Simulation summary

According to GGA-PBEsol, ZnCd2Se3 (space group No. 9) has a cell volume per atom of 26 A^3/atom.
At the r²SCAN level, lead pyrovanadate (Pb2V2O7) (space group No. 14) shows a cell volume per atom of 15 A^3/atom. In experiments on it, the volume is 14.86 Å³/atom (diffraction).
According to GGA-PBEsol, YLiO2 (space group No. 194) has a cell volume per atom of 15 A^3/atom. In experiments on YLiO2 (P21/c), the volume is 12.87 Å³/atom (diffraction).
According to r²SCAN, Hf2ZrCo4Ge2Si2 (space group Immm) has a cell volume per atom of 14 A^3/atom.